Calculated properties

[DFT (r2SCAN)] Ir3Ca2O8(0001) surface (R-3m), outermost layer Ca, subsurface 3 O: E_vac − E_F = 2.66 eV
[DFT (r2SCAN)] AlW3(310) surface (Pm-3n): E_vac − E_F = 4.53 eV
[DFT (PBEsol)] HfTiAuCu (P4mm), (110) surface, 9.3 Å film: E_vac − E_F = 4.37 eV
[hybrid DFT (HSE06)] tetragonal iron disilicide(110) surface, slab thickness = 5.7 Å: E_vac − E_F = 4.94 eV [experiment: FeSi2 (Cmce): work function = 4.7 eV (film, ultraviolet photoelectron spectroscopy)]
[DFT (r2SCAN)] In2PdSr(001) surface (Cmcm), outermost layer half a plane of In, subsurface In: E_vac − E_F = 4.00 eV
[DFT (r2SCAN)] Ti5Sc3N8(01-12) surface (R-3m), outermost layer ScTi3N4, subsurface Sc2Ti2N4: E_vac − E_F = 2.56 eV
[r2SCAN+rVV10] MgScS2 (R-3m), (11-20) surface, 7.2 Å film: E_vac − E_F = 3.01 eV
[DFT (r2SCAN)] Y2Ge5 (Immm), (110) surface: E_vac − E_F = 3.81 eV
[DFT (r2SCAN)] Nb3Bi2S6(10-11) surface (P63/mcm), outermost layer S (out of BiS2), subsurface Nb, half a plane of S, BiS (out of BiS2) and Nb: E_vac − E_F = 4.47 eV
[DFT (LDA)] VGa3 (I4/mmm), (100) surface, 7.4 Å film: E_vac − E_F = 4.57 eV
[DFT (PBEsol)] ScY2Mg(110) surface (P4mm), slab thickness = 12.4 Å: E_vac − E_F = 3.22 eV
[DFT (r2SCAN)] CaAuSi (Imm2), (001) surface, ending in half a plane of Ca over 2 Au: E_vac − E_F = 3.32 eV
[DFT (r2SCAN)] YRh2B2C (I4/mmm), (110) surface: E_vac − E_F = 3.79 eV
[r2SCAN+rVV10] La3KTe4(0001) surface (R-3m): E_vac − E_F = 1.01 eV
[r2SCAN+rVV10] Al3FeHo2(11-20) surface (R-3m): E_vac − E_F = 3.99 eV
[DFT (PBEsol)] ScYSe2(10-10) surface (P-3m1), slab thickness = 9.9 Å: E_vac − E_F = 3.50 eV
[DFT (r2SCAN)] InAg2Y(100) surface (Fm-3m), outermost layer half a plane of Ag, subsurface YIn: E_vac − E_F = 3.96 eV
[DFT (r2SCAN)] Sn3Ca(100) surface (Pm-3m), outermost layer 2 Sn, subsurface CaSn: E_vac − E_F = 4.39 eV
[r2SCAN+rVV10] Sn2Sr5P6(110) surface (Pbam), outermost layer Sr, subsurface P, Sr and SnP2: E_vac − E_F = 2.09 eV
[DFT (r2SCAN)] CsCl-type LiAg (Pm-3m), (111) surface: E_vac − E_F = 3.40 eV
[HSEsol] Y5GeTe4 (I4/m), (001) surface, 12.0 Å film: E_vac − E_F = 3.01 eV
[DFT (r2SCAN)] beryllium diphosphide(103) surface (I41/amd): E_vac − E_F = 5.18 eV
[DFT (r2SCAN)] TcMo2Si(001) surface (P42/mmc): E_vac − E_F = 4.53 eV
[DFT (r2SCAN)] C15 LaRh2 (Fd-3m), (111) surface, ending in La over 3 Rh: E_vac − E_F = 2.03 eV